{"compound": "GdIr2Ga2", "space_group": "I4/mmm", "system": "-2% uniaxial strain along [001]", "method": "DFT (PBEsol)", "remark": "without LO-TO splitting", "highest optical phonon frequency at Γ [cm^-1]": 279}
{"compound": "rock-salt KH(100) on top of tetragonal CuInS2(110), coincidence cell 2", "method": "r2SCAN+rVV10 with HSE06 band edges", "valence band lineup (KH measured from CuInS2) [eV]": -1.25, "conduction band lineup (KH measured from CuInS2) [eV]": 2.07}
{"compound": "Fm-3m Au(110) on Ama2 Sr2SnS4(100), fit 2", "method": "r2SCAN+rVV10", "minimum atom–atom distance between film and substrate [Å]": 2.42, "interface dipole [eV]": 1.98}
{"compound": "tetragonal tungsten trioxide", "space_group": "P4/ncc", "system": "free carriers (electrons)", "method": "HSE06 with spin–orbit coupling", "absolute Seebeck coefficient S(T = 300 K) at doping level N = 1e+18 cm⁻³ [μV K⁻¹]": -518, "absolute Seebeck coefficient S(T = 300 K) at doping level N = 1e+19 cm⁻³ [μV K⁻¹]": -320, "absolute Seebeck coefficient S(T = 300 K) at doping level N = 1e+20 cm⁻³ [μV K⁻¹]": -126, "absolute Seebeck coefficient S(T = 300 K) at doping level N = 1e+21 cm⁻³ [μV K⁻¹]": -16}
{"compound": "orthorhombic CsZnPuSe3", "space_group": "Cmcm", "method": "r2SCAN+rVV10", "electric field gradient (EFG) V_zz at cesium nuclei [×10²¹ V/m²]": 4.44, "quadrupole asymmetry parameter for cesium": 0.65, "Cs NQCC (absolute value) [MHz]": 0.369, "highest NQR transition frequency for Cs [MHz]": 0.075, "electric field gradient (EFG) V_zz at zinc nuclei [×10²¹ V/m²]": -4.08, "quadrupole asymmetry parameter for zinc": 0.16}
{"compound": "Y4N3", "space_group": "R-3m", "method": "r2SCAN+rVV10", "shear elastic modulus [GPa]": 64.5, "elastic modulus [GPa]": 163, "Poisson's ratio": 0.27, "density ρ [g/cc]": 5.48, "modulus of hydrostatic compression [GPa]": 116, "universal anisotropic index": 1.2}
{"compound": "tetragonal Mg4Te3Se", "space_group": "P-4m2", "method": "r2SCAN+rVV10", "phonon thermal conductivity κ_ph in the direction where it is highest, from the Boltzmann equation with r2SCAN at 300 K [W/m·K]": 10.69}
{"compound": "glassy ZrLaOxNy (Zr:La = 82:18, O:N = 58:42)", "method": "r2SCAN meta-GGA", "remark": "a learned potential made the glass", "static dielectric constant ε_0": 28.206}
{"compound": "Pb5Ge2Si3", "space_group": "Imm2", "method": "PET-MAD-S 1.6 (machine-learned potential)", "remark": "doubtful: it relaxed to a cell whose proportions differ from the given one's by over 8%", "average volume per atom [Å³/atom]": 30.4}
{"compound": "orthorhombic chromium phosphate (CrPO4)", "space_group": "Cmcm", "system": "at 15 gigapascals", "method": "MACE-MPA-0 (machine-learned potential)", "polycrystalline shear modulus in the Voigt-Reuss-Hill approximation [GPa]": 90.50, "aggregate Young's modulus Y (VRH) [GPa]": 235.1, "Poisson's ratio (Voigt–Reuss–Hill average)": 0.299, "polycrystalline longitudinal elastic wave velocity v_l [km/s]": 8.711, "polycrystalline shear wave velocity [km/s]": 4.666, "Θ_D (elastic) [K]": 725.3}
{"compound": "(010)-oriented orthorhombic Sc3As2 surface", "space_group": "Pnma", "system": "film 7.7 angstroms in thickness", "method": "HISS", "remark": "doubtful: it includes the strain energy of another functional's geometry", "surface energy per unit area [J m-2]": 1.50}
{"compound": "monoclinic Ba2SnTe3", "space_group": "C2/c", "system": "(001) in-plane biaxial strain of -0.75%", "method": "B1WC", "computed E_g (direct) [eV]": 2.539}
{"compound": "(100)-oriented orthorhombic MgFeF4 surface", "space_group": "Cmmm", "system": "terminated by F over MgFeF2", "method": "r2SCAN+U", "perpendicular relaxation of the outermost fluorine atoms away from the slab's central plane [Å]": -0.02}
{"compound": "monoclinic Ba2(O2)F2", "space_group": "C2/m", "method": "r2SCAN meta-GGA", "formation energy from the elements [eV atom⁻¹]": -3.12}
{"compound": "monoclinic C2H6O2N4", "space_group": "P2_1/c", "method": "r2SCAN+rVV10", "hole effective mass along a direction 8° from [101] [m₀]": 4.0, "hole eff. mass (b direction) [m₀]": 6.1, "valence-band hole effective mass at an angle of 25° to a [m₀]": 20}
{"compound": "LaCo2CmO6", "space_group": "Pmc21", "method": "r2SCAN+U", "M_tot [μB per formula unit]": 0.00}
{"compound": "Sc2GaC", "space_group": "P63/mmc", "method": "r2SCAN meta-GGA", "average volume per atom [Å³/atom]": 17.2}
{"compound": "monoclinic BaVSe3", "space_group": "P2_1/m", "method": "r2SCAN+rVV10", "hole eff. mass (b direction) [m₀]": 3.7, "effective hole mass m_h parallel to [101] [m₀]": 17, "effective hole mass m_h parallel to [10−1] [m₀]": 32}
{"compound": "Pd2IrTe2", "space_group": "Ibam", "method": "r2SCAN meta-GGA", "imaginary part of the interband dielectric function at 3 eV": 12, "imaginary part of the interband dielectric function at 5 eV": 7.2}
{"compound": "cubic PdSn2", "space_group": "Fm-3m", "system": "-3% [001] uniaxial strain", "method": "HSE06 hybrid DFT", "computed VBM–CBM gap [eV]": 0.00, "measured": "unstrained PdSn2 (I41/acd): band gap 0 eV (a metal, no gap)"}
{"compound": "monoclinic MgFeF5", "space_group": "C2/c", "method": "r2SCAN+U", "remark": "has imaginary modes", "minimum phonon frequency (negative if imaginary) [cm^-1]": -90, "phonon cut-off frequency ν_max [cm^-1]": 723, "highest zone-center longitudinal optical phonon frequency [cm^-1]": 723}
{"compound": "(10-2)-oriented monoclinic HfTa3N6 surface", "space_group": "P2_1/m", "method": "r2SCAN meta-GGA", "electron work function [eV]": 3.64}
{"compound": "tetragonal BaNi8P4", "space_group": "I4/m", "method": "r2SCAN meta-GGA", "N_5d(E_F) of Ba in states/(eV·Ba atom)": 0.32, "N_3d(E_F) of Ni in states/(eV·Ni atom)": 0.61, "N_3p(E_F) of P in states/(eV·P atom)": 0.39}
{"compound": "orthorhombic LaCu4Ge2", "space_group": "Cmmm", "method": "r2SCAN meta-GGA", "imaginary part of the interband dielectric function at 0.5 eV": 39, "imaginary part of the interband dielectric function at 0.75 eV": 30, "imaginary part of the interband dielectric function at 1 eV": 25, "imaginary part of the interband dielectric function at 1.25 eV": 16, "imaginary part of the interband dielectric function at 1.5 eV": 16, "imaginary part of the interband dielectric function at 2 eV": 14}